Crystal & Space group & Case & Theory & Estimated Stokes shift for trivalent cerium [eV] & Estimated FWHM of each of the two Ce³⁺ emission bands at 300 K [meV] \\
\hline
Ca$_3$Al$_2$Hf$_2$SiO$_{12}$ & #142 & - & an estimate of Ce³⁺'s light (r2SCAN+U ΔSCF and a learned potential's force constants) & 0.27 & 222 \\
Ca$_{10}$Ac$_5$P$_4$NI$_{20}$ & #1 & site: Ac5 & an estimate of Ce³⁺'s light (PBEsol ΔSCF and a learned potential's force constants) & 0.49 & 281 \\
LiBaMgAlGeN4 & I-4 & site: Ba1 & an estimate of Ce³⁺'s light (r2SCAN+U ΔSCF and a learned potential's force constants) & 0.15 & 160 \\
GdSiBO$_5$ & #14 & - & an estimate of Ce³⁺'s light (r2SCAN+U ΔSCF and a learned potential's force constants) & 0.17 & 174 \\
Sr$_2$LaAlO$_5$ & #46 & - & an estimate of Ce³⁺'s light (PBEsol ΔSCF and a learned potential's force constants) & 0.25 & 205 \\
Rb3GdSc2O6 & P63/mcm & - & an estimate of Ce³⁺'s light (r2SCAN+U ΔSCF and a learned potential's force constants) & 0.29 & 239 \\
Ca$_2$ZrO$_4$ & #55 & - & an estimate of Ce³⁺'s light (PBEsol ΔSCF and a learned potential's force constants) & 0.30 & 234 \\
A-gadolinium oxide & - & - & an estimate of Ce³⁺'s light (PBEsol ΔSCF and a learned potential's force constants) & 0.10 & 134 \\